{"compound": "ZrTi₅C₃", "space_group": "No. 12", "method": "r²SCAN", "modulus of rigidity (G) [GPa]": 106, "Young's modulus [GPa]": 267, "ν": 0.26, "crystallographic density D_x [g/cc]": 4.88, "bulk modulus −V(∂P/∂V) [GPa]": 185, "elastic anisotropy index Aᵁ": 0.20}
{"compound": "La₅Sc", "space_group": "No. 65", "method": "r²SCAN", "modulus of rigidity (G) [GPa]": 17.9, "Young's modulus [GPa]": 42.8, "ν": 0.20, "crystallographic density D_x [g/cc]": 5.75, "bulk modulus −V(∂P/∂V) [GPa]": 23.6, "elastic anisotropy index Aᵁ": 0.63}
{"compound": "NaRh₆As₄", "space_group": "No. 187", "method": "r²SCAN", "modulus of rigidity (G) [GPa]": 67, "Young's modulus [GPa]": 180}
{"compound": "La₃Mg₄Ni₄", "space_group": "No. 71", "method": "r²SCAN", "modulus of rigidity (G) [GPa]": 17.2, "Young's modulus [GPa]": 47.1, "ν": 0.37, "crystallographic density D_x [g/cc]": 5.38, "bulk modulus −V(∂P/∂V) [GPa]": 59.2, "elastic anisotropy index Aᵁ": 1.5}
{"compound": "FeZn5", "space_group": "Cmmm", "method": "r²SCAN", "modulus of rigidity (G) [GPa]": 58.6, "Young's modulus [GPa]": 149, "ν": 0.27, "crystallographic density D_x [g/cc]": 7.91, "bulk modulus −V(∂P/∂V) [GPa]": 109, "elastic anisotropy index Aᵁ": 0.40}
{"compound": "AuIn₁₆Ge₁₆Te₄₇", "space_group": "No. 8", "method": "r2SCAN+rVV10", "modulus of rigidity (G) [GPa]": 15, "Young's modulus [GPa]": 37}
{"compound": "Na2TlBi3", "space_group": "P-3m1", "method": "r2SCAN+rVV10", "modulus of rigidity (G) [GPa]": 8, "Young's modulus [GPa]": 21}
{"compound": "Sr2NiRhO6", "space_group": "P21/c", "method": "r2SCAN+U", "modulus of rigidity (G) [GPa]": 58.5, "Young's modulus [GPa]": 155, "ν": 0.32, "crystallographic density D_x [g/cc]": 5.98, "bulk modulus −V(∂P/∂V) [GPa]": 146, "elastic anisotropy index Aᵁ": 0.25}
{"compound": "LiGa(BO₃)(OH)·H₂O", "space_group": "No. 9", "method": "r2SCAN+rVV10", "modulus of rigidity (G) [GPa]": 20.7, "Young's modulus [GPa]": 52.8, "ν": 0.28, "crystallographic density D_x [g/cc]": 2.44, "bulk modulus −V(∂P/∂V) [GPa]": 27.2, "elastic anisotropy index Aᵁ": 4.6}
{"compound": "Ir₅B₄", "space_group": "No. 194", "method": "r²SCAN", "modulus of rigidity (G) [GPa]": 105, "Young's modulus [GPa]": 284, "ν": 0.35, "crystallographic density D_x [g/cc]": 16.7, "bulk modulus −V(∂P/∂V) [GPa]": 315, "elastic anisotropy index Aᵁ": 1.4, "experiment": "Ir5B4 (I41/a): bulk modulus = 310 GPa (powder, synchrotron XRD in diamond anvil cell)"}
{"compound": "tricalcium diphosphide (Ca₃P₂)", "space_group": "No. 206", "method": "r2SCAN+rVV10", "modulus of rigidity (G) [GPa]": 18.9, "Young's modulus [GPa]": 49.6, "ν": 0.31, "crystallographic density D_x [g/cc]": 2.03, "bulk modulus −V(∂P/∂V) [GPa]": 43.5, "elastic anisotropy index Aᵁ": 0.17, "experiment": "Ca3P2 (phase not stated): density = 2.51 g/cm³"}
{"compound": "Hf3TiO8", "space_group": "P-1", "method": "r²SCAN", "modulus of rigidity (G) [GPa]": 88, "Young's modulus [GPa]": 228}